First-principles data

Sb2SeTe2 (P2/m) was studied in r2SCAN+D3(BJ), where its atomic volume equals 30.9 Å3/atom. In the lab, Sb2SeTe2 (R-3m) shows a volume of 30.32 Å³/atom (302 K, diffraction). Within r2SCAN, F12Hg4K3 (Im-3, No. 204) is found to have a density of states at the Fermi level with spin-orbit coupling of 0.30 per eV per atom. Within SOGGA, Ga6InP7 (R3, No. 146) is found to have a computed width of the largest electronic gap close to EF of 1.494 eV and a computed energy separation between the highest filled and lowest empty states of 1.494 eV. Al3LaPd (Pnma, No. 62) was studied in r2SCAN, where its interband ε2 at 0.5 eV equals 59, its interband ε2 at 0.75 eV equals 41, its interband ε2 at 1 eV equals 30, its interband ε2 at 1.25 eV equals 22, its interband ε2 at 1.5 eV equals 24 and its interband ε2 at 2 eV equals 20. pyrite-type iridium(IV) oxide(100) surface (top layer O, then Ir) was studied in r2SCAN, where its displacement of surface oxygen atoms away from the middle of the slab equals -0.01 Å. Au2Pd5Pt5 (P-1, No. 2) was studied in r2SCAN, where its net spin moment equals 0.22 Bohr magnetons per atom. Br4Cu2Fe (I-42m, No. 121) was studied in PBEsol, where its computed bandgap equals 0.00 eV. Within HSE06+D3, Ga3InSTe3 (P3m1, No. 156) (under 2 GPa pressure) is found to have an atomic volume of 27.8 Å3/atom. Ba7Ti(BO3)6 (R-3) (at 600 K) was studied in r2SCAN, where its median mean free path (MFP) of heat-conducting phonons equals 7.3 nm, its median group velocity vg of the heat carriers equals 2.1 km s⁻¹ and its median heat-carrier lifetime equals 3.1 ps. Within MACE-MPA-0+D3(BJ) (machine-learned potential), BeCdSe2(100) surface (Pna21, No. 33) (film 13.5 angstroms in thickness) is found to have a surface energy γ of 0.52 J/m². Within r2SCAN+rVV10, an ultrathin sheet of INbO2 (Pnma, No. 62) (1 ML) is found to have a cleaving energy of 0.25 J/m². vacancy-ordered double perovskite Rb2ZrCl6 (Fm-3m) was studied in r2SCAN+rVV10, where its hull distance equals 0.0 meV per atom, its atomisation energy per atom equals 4.07 eV per atom and its ρ equals 3.10 g/cc. In experiments on Rb2ZrCl6 (Fm-3m), the density is 2.94 g/cm³ (298 K). Manganese on the titanium site (MnTi) in N2O3Ti3 (Cm, No. 8) (2a site (0.73, 0, 0.89), in equilibrium with the host's decomposition products) was studied in r2SCAN with HSE06 band edges (remark: further charges may be stable), where its ΔEf(q = -1) with the Fermi energy at the VBM equals 3.08 eV. Within r2SCAN+rVV10 with HSE06 band edges, a film of InSe(0001) (P63/mmc) on rhombohedral NaYS2(0001) is found to have a valence band offset Ev(InSe) − Ev(NaYS2) of -1.06 eV and a conduction band offset Ec(InSe) − Ec(NaYS2) of -3.12 eV. Within r2SCAN, Au6InTi2 (C2/m, No. 12) is found to have an electric field gradient Vzz at Ti of -1.91 ×10²¹ V/m², an asymmetry parameter η of the Ti EFG tensor of 0.59, a Ti quadrupolar coupling magnitude of 11.4 MHz, a highest-frequency Ti NQR line of 2.36 MHz and an electric field gradient Vzz at In of -1.97 ×10²¹ V/m². orthorhombic vanadium hemicarbide (temp. 300 K) was studied in r2SCAN, where its median mean free path (MFP) of heat-conducting phonons equals 83 nm, its median group velocity vg of the heat carriers equals 3.4 km s⁻¹ and its median heat-carrier lifetime equals 30 ps. Bi2Cl8Te7 (P-1, No. 2) was studied in r2SCAN+rVV10, where its mean atoms-in-molecules (AIM) basin volume for Bi equals 20.9 Å³, its mean atoms-in-molecules (AIM) basin volume for Te equals 34.2 Å³ and its mean atoms-in-molecules (AIM) basin volume for Cl equals 29.6 Å³. Within r2SCAN, neutral antisite niobium on the zirconium sublattice (NbZr) (next to 6 N) in CN4NbZr4 (R-3m, No. 166) (30-atom host supercell, chemical potentials taken from the elemental phases) is found to have a formation energy E_f of 1.33 eV. Cu2Ga2Ni5 (C2/m, No. 12) was studied in r2SCAN, where its colour parameter L* equals 81, its CIE a* equals 2, its b* coordinate in CIELAB colour space equals 6 and its C*ab equals 6. Within r2SCAN, AgAuNa2Te2(11-20) surface (P-6m2, No. 187) (film 9.3 angstroms in thickness) is found to have a surface ionization potential of 5.45 eV. CoCuGe2 (P21) was studied in r2SCAN, where its net spin moment equals 0.00 Bohr magnetons per atom. BNb2Sb (P63/mmc, No. 194) was studied in r2SCAN, where its electric field gradient Vzz at Nb equals 0.71 ×10²¹ V/m², its asymmetry parameter η of the Nb EFG tensor equals 0.00, its Nb quadrupolar coupling magnitude equals 5.46 MHz, its highest-frequency Nb NQR line equals 0.911 MHz, its electric field gradient Vzz at B equals -0.01 ×10²¹ V/m² and its electric field gradient Vzz at Sb equals -15.5 ×10²¹ V/m². A random mixed crystal of Pd0.278Mn0.722NiAs (P-62m, No. 189) was studied in r2SCAN, where its atomic volume equals 13.7 Å3/atom. Within r2SCAN, GaSnZn2 (I-42d, No. 122) is found to have a Zn 3d electron count per atom (filled states) of 10, a centroid of the occupied Zn 3d PDOS (EF = 0) of -7.64 eV, a Ga 4s electron count per atom (filled states) of 1.5, a centroid of the occupied Ga 4s PDOS (EF = 0) of -6.44 eV, a Ga 4p electron count per atom (filled states) of 2.7 and a centroid of the occupied Ga 4p PDOS (EF = 0) of -3.38 eV. VTa2Se4 (C2/m) was studied in BEEF-vdW (remark: doubtful: it includes the strain energy of another functional's geometry), where its ΔEf equals -0.67 eV per atom. Au2In (Fd-3m, No. 227) was studied in PBEsol, where its bulk modulus B equals 112 GPa. Within r2SCAN+rVV10, a neutral vacancy on the chlorine sublattice (VCl) in CdCl6Rb4 (R-3c, No. 167) (Cl-rich conditions) is found to have a formation energy E_f of 4.12 eV. Cl8Hg3Rb2 (C2/m, No. 12) was studied in r2SCAN+rVV10 shifted to the HSE06 gap, where its absorption threshold for vertical transitions at α = 1 μm⁻¹ equals 4.33 eV, its computed excess of the optical onset over the energy gap equals 0.18 eV, its absorption threshold for vertical transitions at α = 10 μm⁻¹ equals 4.67 eV, its direct-transition absorption coefficient α(589 nm) equals 0.00 per μm and its maximum theoretical PV efficiency for a 0.5-micrometer-thick absorber (direct absorption only) equals 0.0 %. Al5CuSc6 (Cmmm, No. 65) was studied in r2SCAN, where its hyperbolic bandwidth equals 0.00 eV and its average imaginary part of the interband relative permittivity (800–2500 nm) equals 19. Within PBEsol, GeSi2 (I41/amd, No. 141) (-2% [100] uniaxial strain) is found to have a total energy per atom referenced to zero strain of 4.111 meV per atom and a uniaxial stress (tension positive) of -3.147 GPa. Within derived from AMSET without the carriers' screening of phonons (r2SCAN's bands fitted to HSE06's, with spin-orbit coupling), and from the phonons' Boltzmann equation (r2SCAN), AgInTe4Zn2 (I-42m, No. 121) is found to have a peak p-type ZT at 600 K with the lattice thermal conductivity scaled from 300 K of 0.408. Within vdW-DF-C09, MoRuW2 (Fm-3m, No. 225) is found to have a C44 of 123.2 GPa, an isotropic Poisson ratio (VRH) of 0.355, a longitudinal acoustic velocity (polycrystalline average) of 5.353 km s⁻¹, a transverse elastic wave velocity in the polycrystal of 2.540 km s⁻¹ and a θD from elastic constants of 343.3 K.